DFT results

A (111) slab of strontium zinc selenide SrZnSe2 (P-4m2, no. 115) was studied in r2SCAN+rVV10 (remark: perhaps lowered by a distortion), where its surface energy equals 0.55 J/m2.

Within r2SCAN+rVV10 shifted to the HSE06 gap, the Rb-K-Bi compound RbK2Bi (P-6m2, no. 187) is found to have a theoretical onset above band gap of 0.20 eV, an onset of direct absorption at 10 per μm of 1.74 eV, a direct absorption at 589 nm of 34 per μm and an efficiency of an ideal solar cell 0.5 μm thick by direct absorption of 9.9 %.

N on S's site in Cu3SbS4 (Pmn21) (site 2a at 0 0.83 0.11, in the growth that favours it most) was studied in r2SCAN with HSE06 band edges (remark: further charges may be stable), where its formation energy with Fermi level in mid gap equals 3.42 eV.

Holes in Ca4Hf4O11 (Pm) was studied in r2SCAN + spin-orbit coupling (remark: The undoped crystal's own electrons and holes change the coefficient by 10 μV/K or more up to 10¹⁸ per cm³ at 900 K, and the second set's often at heavier doping and lower temperature too. Those values hang on the gap, and on giving electrons and holes the same relaxation time. r2SCAN usually makes a gap too narrow. HSE06 gives these bands a gap of 1.52 eV), where its highest power factor over relaxation time (300 K) equals 3.5 ×10¹⁰ W/(m K² s), its highest power factor over relaxation time (600 K) equals 10 ×10¹⁰ W/(m K² s) and its highest power factor over relaxation time (900 K) equals 19 ×10¹⁰ W/(m K² s).

the iron germanide Fe5Ge2 (C2/m, no. 12) was studied in DFT-r2SCAN, where its density equals 8.06 g/cm³, its energy above competing phases equals 59 meV/atom, its cohesive energy equals 4.45 eV/atom and its states at Fermi level equals 0.52 per eV per atom.

Within DFT-r2SCAN, the Ca-Rh-Ag compound Ca3RhAg (Fmmm, no. 69) is found to have a colour CIELAB (L*) of 80, a colour CIELAB (a*) of 0.00, a colour CIELAB (b*) of 6 and a colour CIELAB (C*) of 6.

Within RPA+ on HSE06's orbitals, Pt(i) diffusion in corundum aluminum oxide (charge state +2, unpaired electrons: 2) (remark: If the spin changes on the way, to 0 unpaired electrons, the barrier in r2SCAN could be as low as 1.50 eV; If the spin changes on the way, to 0 unpaired electrons, the barrier in HSE06 could be as low as 1.47 eV; this method missed its lab check) is found to have a migration barrier (in all three dimensions) of 2.86 eV.

Within r2SCAN+rVV10 and r2SCAN, AlGeSe (R-3m, no. 166) is found to have a strongest infrared line of 286 cm-1, a strongest infrared line's intensity of 514 km/mol, a total infrared intensity of 615 km/mol and a highest polar longitudinal frequency of 416 cm-1.

Within DFT-r2SCAN, sodalite-type strontium sulfoaluminate (I-43m, no. 217) is found to have a volume of 15.0 Å³/atom. In experiments on it, the volume is 15.38 Å³/atom (diffraction).

the Pd-Cu compound Pd2Cu (P63/mmc, no. 194) was studied in DFT-r2SCAN, where its formation energy equals -0.01 eV/atom.

Within DFT-r2SCAN, 4H-SiC(0001) covered by HfGa2 is found to have an interface energy of 1.92 J/m².

Within DFT-HSE06, Ba6RhSe2Br3 (C2/m, no. 12) is found to have a theoretical gap of one spin of 1.62 eV.